formula & space group & case & experimental value & theory & remark & result \\
\hline
P7Rb2Tl & No. 1 & - & - & DD-r²SCANH with spin-orbit coupling & - & minimum direct energy gap less the fundamental gap with the dielectric-dependent hybrid DD-r²SCANH 0.15 eV \\
crystalline TaTiN2 on amorphous HfO2 with 7 O/nm² between them & - & - & - & r²SCAN & a learned potential made the glass & vacuum work function of the separated metal slab 6.764 eV \\
PPdSr & No. 187 & - & - & r²SCAN & - & reflectance at 450 nm 44 %; reflectance at 550 nm 45 %; reflectance at 633 nm 44 %; reflectance at 650 nm 42 % \\
Mg6O8Ti & No. 63 & - & - & HSE & - & theoretical Eg^dir 5.42 eV; density ρ 3.60 g/cm3 \\
Hg7S4Se3 & No. 160 & - & - & Stillinger-Weber (force field) & - & frequency of the lowest Γ-point optical mode (negative values denote imaginary frequencies) 20.86 cm^-1 \\
CaGaLiN2 & No. 14 & (0 1 0) slab, LiN termination above CaGaN, from the bulk band edges & - & r²SCAN & - & CBM depth below vacuum 0.55 eV \\
BaCa5Te6 & No. 12 & Te vacancy defect (v_{Te}), site 8j at 0.24 0.33 0.74, in the growth that favours it most & - & r²SCAN+rVV10 with HSE06 band edges & further charges may be stable & formation energy for EF in the middle of the band gap -0.16 eV \\
C10H7N3 & P-1 & +1.2% biaxial strain in the (010) plane & - & r²SCAN+D3(BJ) & - & theoretical smallest valence-to-conduction band gap at the same k-point 2.443 eV \\
rubidium hexachlorostannate(IV) & No. 148 & - & Rb2SnCl6 (Fm-3m): volume = 28.94 Å³/atom (diffraction) & BLYP & - & average volume per atom 34.3 Å³/atom \\
Ta2TiW3 & No. 123 & - & - & r²SCAN & - & real part of the dielectric function at 633 nm -1.7; imaginary permittivity ε″ at 633 nm 14 \\
AsK3P2 & No. 15 & - & - & WC & - & effective mass of electrons 2.06 m_0 \\
barium divanadate & No. 2 & at 600 K & - & r²SCAN & - & wavenumber below which vibrational modes carry 50% of the heat current 39 cm^-1; wavenumber below which vibrational modes carry 90% of the heat current 114 cm^-1 \\
FeO6SrTe & No. 163 & - & - & r²SCAN+U & - & mn* parallel to the (001) plane 1.4 m_0; me*[001] 3.7 m_0 \\
Br6CsNaNp & No. 163 & - & - & HSE & - & theoretical Eg^dir 3.25 eV \\
BaF2INa & No. 99 & - & - & HSE & - & theoretical Eg^dir 5.53 eV; bandgap calculated with spin–orbit coupling (SOC) 5.18 eV; theoretical smallest same-k valence-to-conduction gap with SOC 5.18 eV \\
GeMg2Rh & No. 194 & - & - & r²SCAN & - & CIE L* 80; CIELAB red-green coordinate a* -3; CIELAB b* 7; CIELAB chroma 8 \\
orthorhombic ZnSnN2 & Pna21 & - & - & r²SCANh & - & theoretical Eg^dir 1.23 eV; bandgap calculated with spin–orbit coupling (SOC) 1.23 eV; density ρ 6.59 g/cm3; formation energy with respect to competing phases -65 meV per atom \\
N2WY & No. 62 & - & - & r²SCAN & - & bandgap calculated with spin–orbit coupling (SOC) 0.00 eV \\
α-calcium tetrahydroborate & No. 70 & mobile electrons & - & HSE06 + spin-orbit coupling & - & Seebeck coefficient at 600 K and a carrier concentration of 1e+18 cm⁻³ -532 μV K⁻¹; Seebeck coefficient at 600 K and a carrier concentration of 1e+19 cm⁻³ -336 μV K⁻¹; Seebeck coefficient at 600 K and a carrier concentration of 1e+20 cm⁻³ -154 μV K⁻¹; Seebeck coefficient at 600 K and a carrier concentration of 1e+21 cm⁻³ -41 μV K⁻¹ \\
Co3Ga2Mn3 & No. 47 & - & - & r²SCAN & - & small-sphere absorption in water over the 400–700 nm range 15 μm²/μm³; small-sphere absorption in water over the 700–1350 nm range 4.8 μm²/μm³ \\
KRuO3 & P21/c & - & - & r²SCAN & - & formation enthalpy -1.35 eV per atom \\
Nb2Pt6Ru & No. 12 & 99Ru Mössbauer spectroscopy & - & r²SCAN & - & δIS (Ru, rel. to Ru metal) -0.23 mm/s; e²qQ for Ru -0.38 mm/s; main component Vzz of the EFG tensor at Ru -4.95 ×10²¹ V/m²; asymmetry parameter of the electric field gradient at Ru 0.36 \\
C3H6BiN9O & No. 14 & - & - & r²SCAN shifted to the HSE06 gap + spin-orbit coupling & - & long-wavelength limit of the optical refractive index n∞ 2.05; optical dielectric constant 4.19; refractive index at a wavelength of 589 nm 2.17; long-wavelength refractive-index anisotropy 0.592; birefringence Δn at 589 nm 0.692; Abbe's number 10 \\
Co4Ga3Ge & No. 146 & substitutional Sb on the Ge site (Sb_{Ge}), 1 in 4 & - & GGA-PBEsol & doubtful: two programs disagree under PBEsol & net spin magnetization integrated over the cell 8.683 Bohr magnetons \\